First-principles data

MgHg3STe3 [R3m]; PET-OMat-S (machine-learned potential); wavenumber of the lowest-lying optical phonon at the Brillouin zone centre (negative if imaginary) 16.52 cm-1
PtTiGeSi [Pmn21]; MACE-MPA-0 (machine-learned potential); wavenumber of the lowest-lying optical phonon at the Brillouin zone centre (negative if imaginary) 61.86 cm-1
K2MgZnSTe2 [Cm]; r2SCAN meta-GGA; wavenumber of the lowest-lying optical phonon at the Brillouin zone centre (negative if imaginary) 62.11 cm-1; ε∞ (isotropic average) 4.600; polarization-averaged long-wavelength refractive index 2.145
AgInRuH6 [P312], at the lattice parameters of KInRuH6; MACE-MPA-0 (machine-learned potential) (remark: doubtful: a control may not isolate what it is meant to, or may not be quite as described); wavenumber of the lowest-lying optical phonon at the Brillouin zone centre (negative if imaginary) -59.77 cm-1
Ba3Ti2Te6 [I4/mmm]; MACE-MPA-0 (machine-learned potential); wavenumber of the lowest-lying optical phonon at the Brillouin zone centre (negative if imaginary) 21.95 cm-1
Al3N2As [P3m1]; DFT (PBEsol); wavenumber of the lowest-lying optical phonon at the Brillouin zone centre (negative if imaginary) -34.75 cm-1
fluorite calcium difluoride, shear strain of +1.12% between the [110] and [001] directions; HSE06 hybrid DFT; wavenumber of the lowest-lying optical phonon at the Brillouin zone centre (negative if imaginary) 244.5 cm-1
zinc-blende ZnS [F-43m], +1% uniaxial strain along [001]; DFT (PBEsol); wavenumber of the lowest-lying optical phonon at the Brillouin zone centre (negative if imaginary) 278.7 cm-1; ε∞ (isotropic average) 6.066; polarization-averaged long-wavelength refractive index 2.463; linear birefringence (e-ray index minus o-ray index) 0.011 [expt.: unstrained ZnS (F-43m): electronic permittivity 5.13; unstrained ZnS (sphalerite, F-43m): refractive index 2.368 (visible); unstrained ZnS (wurtzite, P63mc): size of the birefringence 0.02]